crystal; symmetry; method; remark; result; expt.
SnTa3(PO4)6; R3; r2SCAN; -; "bandgap pressure coefficient α_P 24.7 meV/GPa; calculated band gap volume deformation potential -1.59 eV; calculated logarithmic volume derivative of the minimum direct bandgap -1.64 eV; K 64.5 GPa"; -
ordered Zr0.5Ti0.5O2; I4_1md; r2SCAN; -; "bandgap pressure coefficient α_P 9.6 meV/GPa; calculated band gap volume deformation potential -2.05 eV; calculated logarithmic volume derivative of the minimum direct bandgap -2.09 eV; K 213 GPa"; Zr0.5Ti0.5O2 (columbite-type (alpha-PbO2), disordered cations, Pbcn): bulk modulus 144 GPa (ceramic, 300 K, high-pressure x-ray diffraction)
Cs2O2; Immm; r²SCAN+rVV10; -; "bandgap pressure coefficient α_P 84.1 meV/GPa; calculated band gap volume deformation potential -2.38 eV; calculated logarithmic volume derivative of the minimum direct bandgap -2.52 eV; K 28.3 GPa"; -
ordered ZnSe0.2S0.8; P3m1; r2SCAN; -; "bandgap pressure coefficient α_P 52.6 meV/GPa; calculated band gap volume deformation potential -3.95 eV; calculated logarithmic volume derivative of the minimum direct bandgap -3.95 eV; K 75.1 GPa"; -
Mn2TiSnO6; R3; r²SCAN+U; -; "bandgap pressure coefficient α_P 3.2 meV/GPa; calculated band gap volume deformation potential -0.59 eV; calculated logarithmic volume derivative of the minimum direct bandgap -0.52 eV; d ln M/d ln V 0.08; K 184 GPa"; -
PrP5; P2_1/m; r2SCAN; 4f levels left out; "bandgap pressure coefficient α_P -28.4 meV/GPa; calculated band gap volume deformation potential 1.68 eV; calculated logarithmic volume derivative of the minimum direct bandgap 1.28 eV; K 59.0 GPa"; -
La3AgGeS7; P63; r2SCAN; -; "bandgap pressure coefficient α_P -14.0 meV/GPa; calculated band gap volume deformation potential 0.91 eV; K 64.9 GPa"; -
ordered Hg0.5Zn0.5Te; R3m; r²SCAN+rVV10; -; "bandgap pressure coefficient α_P 68.4 meV/GPa; calculated band gap volume deformation potential -3.21 eV; calculated logarithmic volume derivative of the minimum direct bandgap -3.21 eV; K 46.9 GPa"; -
CaSnF6; Fm-3m; r2SCAN; -; "bandgap pressure coefficient α_P 81.9 meV/GPa; calculated band gap volume deformation potential -5.05 eV; calculated logarithmic volume derivative of the minimum direct bandgap -5.05 eV; K 61.7 GPa"; -
ZnFeAlO4; Imma; r²SCAN+U; -; "bandgap pressure coefficient α_P -8.2 meV/GPa; calculated band gap volume deformation potential 1.62 eV; calculated logarithmic volume derivative of the minimum direct bandgap 1.74 eV; d ln M/d ln V 0.02; K 196 GPa"; -
C5H4N2O5Pb; P2_1/c; r²SCAN+rVV10; -; "bandgap pressure coefficient α_P -58.4 meV/GPa; calculated band gap volume deformation potential 2.03 eV; calculated logarithmic volume derivative of the minimum direct bandgap 1.76 eV; K 34.7 GPa"; -
CaY2PtO6; P2_1/c; r2SCAN; -; "bandgap pressure coefficient α_P 17.0 meV/GPa; calculated band gap volume deformation potential -2.40 eV; K 141 GPa"; -